Computed values

r2SCAN+rVV10 predicts that the (0001) surface of BaMg2Sb2 (P-3m1) (ending in half a plane of Ba over Sb, from the bulk band edges) (remark: The ionisation energy lies outside the usual range, so it may be wrong) has an E_vac − E_CBM of 0.57 eV.

r²SCAN gives ThCr2Si2 (I4/mmm) an unscreened plasma energy of the conduction electrons of 2.30 eV, a minimum principal-axis bare plasma energy ħω_p,min of 2.13 eV, a lowest bulk plasmon energy of 16.48 eV, an αs (opaque sample) of 51 %, a T_lum (film thickness 10 nm) of 20 % and a width of the hyperbolic region of 0.00 eV.

r²SCAN predicts that CaYNi₄ (#71) (remark: the magnetic order is undecided) has a largest atomic magnetic moment of 0.18 μB, a magnetic polarization J of 0.00 T, a magnitude of the spin polarisation P at the Fermi energy of 0.00 % and an E(lowest non-FM order) − E(FM) of -1 meV per magnetic atom.

r²SCAN predicts that Ti₅CoRh₄ (#123) has an elastic constant C11 of 279 GPa, an elastic constant C12 of 120 GPa, an elastic constant C13 of 148 GPa, an elastic constant C33 of 277 GPa, an elastic constant C44 of 60.5 GPa and an elastic constant C66 of 61.6 GPa.

LDA gives MnMoCo₂Ni₄ (#123) (superlattice with 1/1 periodicity) a calculated energy band gap of 0.00 eV.

r2SCAN with HSE06 band edges predicts that interstitial Mg in Mg₃As₂ (magnesium arsenide) (#206) (at the chemical potential limit most favorable to the defect) (remark: further charges may be stable) has a defect formation energy ΔHD,q (q = +2, EF = EV) of -2.42 eV, a defect formation energy ΔHD,q (q = +1, EF = EV) of -0.51 eV and a defect formation energy ΔHD,q (q = 0, EF = EV) of 1.50 eV.

r²SCAN predicts that FeSeS (#10) has a hole mass along an axis tilted 23° from [10−1] of 0.55 m_e, a hole mass along an axis tilted 12° from [101] of 1.2 m_e and a hole mass along the b-axis of 1.3 m_e.

r2SCAN+rVV10 predicts that a film of TiAl₃ (101) on Sr₃GeO (100) (remark: this method failed a lab check: work of separation) has a work per unit area to separate the interface into two free surfaces of 1.35 J m-2.

HSE06 gives VFeSb (#194) (-1.5% uniaxial strain parallel to [1-100]) a DOS near EF (about ±0.2 eV) of 0.423 states/eV per atom.

HSE06+D3(BJ) predicts that C3H9ISn (P21/m) has a calculated energy band gap of 4.64 eV.

HSE06+SOC gives holes in melilite-type Ba₂ZnGe₂OS₆ a Seebeck coefficient at 600 K and a carrier concentration of 1e+18 cm⁻³ of 766 μV K⁻¹, a Seebeck coefficient at 600 K and a carrier concentration of 1e+19 cm⁻³ of 568 μV K⁻¹, a Seebeck coefficient at 600 K and a carrier concentration of 1e+20 cm⁻³ of 369 μV K⁻¹ and a Seebeck coefficient at 600 K and a carrier concentration of 1e+21 cm⁻³ of 171 μV K⁻¹.

r2SCAN+D3(BJ) gives Mg₂In₂Se₃Te₂ (#164) an E_f of -0.92 eV per atom.

HSE06 predicts that Cu₂FeGaO₄ (#164) has a calculated energy band gap of 1.79 eV. As measured, CuGa0.5Fe0.5O2 (alloy, delafossite, R-3m) has an optical gap of 3.4 eV (film, direct).

r²SCAN gives the 119Sn Mössbauer spectrum of Ti₅Sn₃Si (#193) a Sn IS vs. CaSnO₃ or SnO₂ of 1.71 mm/s, a tin quadrupole splitting Δ of 1.10 mm/s, a principal EFG component Vzz at the Sn site of -12.6 ×10²¹ V/m² and an EFG asymmetry (Sn) of 0.53.

r²SCAN gives La2Pt4ZnAs3 (P-4m2) an interband contribution to ε2 at 0.5 eV of 84, an interband contribution to ε2 at 0.75 eV of 29, an interband contribution to ε2 at 1 eV of 17, an interband contribution to ε2 at 1.25 eV of 16, an interband contribution to ε2 at 1.5 eV of 13 and an interband contribution to ε2 at 2 eV of 16.

r²SCAN gives Er2Ni3B6 (Cmmm) an atomic volume of 10.2 Å^3/atom. Measurements on it find a volume of 10.46 Å³/atom (diffraction).

r²SCAN gives CdGeN2 (Pna21) a hydrogenic donor ionization energy ED of 17.1 meV, an effective Bohr radius of a hydrogenic donor of 37.0 Å and an ε_static (point-charge screening) of 11.4.

HSE06 predicts that a missing Cs atom in CsNO₂ (cesium nitrite) (#152) (remark: further charges may be stable) has an acceptor ionization energy (0/−) of 0.62 eV and a charge-state transition level (0/−) under the CBM of 3.68 eV.

r²SCAN predicts that AlV₃O₆ (#146) (remark: not the ground state) has an atomic volume of 9.6 Å^3/atom.

DD-RSH-CAM gives P-site Se in BaPt₂P₃ (#14) (4e site (0.07, 0.12, 0.57)) a charge-state transition level (+/0) referenced to the VBM of 0.48 eV and a donor ionization energy (+/0) of 0.01 eV.

r²SCAN gives CrFeSi₂ (#4) a shortest Fe–Si bond length of 2.24 Å and a shortest Cr–Si bond length of 2.35 Å.

r²SCAN predicts that Al on a lattice site complexed with Ga on a lattice site in diamond cubic silicon (#227) has a lowest total energy found for defects 3.85 Å apart minus that of the nearest pair in the -2 charge state of -0.32 eV, a lowest total energy found for defects 4.52 Å apart minus that of the nearest pair in the -2 charge state of -0.40 eV and a lowest total energy found for defects 5.45 Å apart minus that of the nearest pair in the -2 charge state of -0.43 eV.

r²SCAN gives AuIrO₄ (#10) (remark: the magnetic order is undecided) a largest atomic magnetic moment of 0.16 μB, a magnetic polarization J of 0.00 T, a magnitude of the spin polarisation P at the Fermi energy of 0.00 % and an E(lowest non-FM order) − E(FM) of -4 meV per magnetic atom.

r²SCAN gives RbLi2InBrCl5 (P1) a mean Br–neighbor distance (3 nearest neighbors) of 2.745 Å.

HSE06+SOC gives electrons in AgZn₂InS₄ (#121) a Seebeck coefficient at room temperature and a carrier concentration of 1e+18 cm⁻³ of -281 μV K⁻¹, a Seebeck coefficient at room temperature and a carrier concentration of 1e+19 cm⁻³ of -112 μV K⁻¹ and a Seebeck coefficient at room temperature and a carrier concentration of 1e+20 cm⁻³ of -30 μV K⁻¹.

r2SCAN+rVV10 predicts that a-Ge₃₀As₃₉Te₃₁ (remark: a learned potential made the glass) has a constant-volume specific heat (harmonic approximation, 500 K) of 0.271 kJ/(kg K) and a constant-volume specific heat (harmonic approximation, 600 K) of 0.272 kJ/(kg K).

r2SCAN+rVV10 predicts that SbSiTe₃ (#148) has a hole eff. mass (ab plane) of 0.76 m_e and a mh* (∥ c) of 0.40 m_e.

r²SCAN predicts that Hf₄C₂SbS (#187) has a DOS at EF with SOC of 0.32 per eV per atom.

r2SCAN+rVV10 predicts that C16H38I2N4O2 (P-1) has a B/G of 2.10, a speed of sound (longitudinal) of 3.52 km s⁻¹, a shear wave velocity of 1.90 km s⁻¹, a mean acoustic wave velocity of 2.12 km s⁻¹, a TD of 307 K and a theoretical minimum κL of 0.97 W/(m K).

PBEsol predicts that Mn₁₄FeAl (#38) (remark: doubtful) has a calculated energy band gap of 0.00 eV.

HSE06+SOC predicts that holes in Ba₃SrTi₄O₁₂ (#107) has a Seebeck coefficient at 600 K and a carrier concentration of 1e+18 cm⁻³ of 711 μV K⁻¹, a Seebeck coefficient at 600 K and a carrier concentration of 1e+19 cm⁻³ of 513 μV K⁻¹, a Seebeck coefficient at 600 K and a carrier concentration of 1e+20 cm⁻³ of 316 μV K⁻¹ and a Seebeck coefficient at 600 K and a carrier concentration of 1e+21 cm⁻³ of 131 μV K⁻¹.

r²SCAN gives ZrPd₆Ga (#38) (+1% biaxial strain parallel to (001)) a calculated energy band gap of 0.00 eV.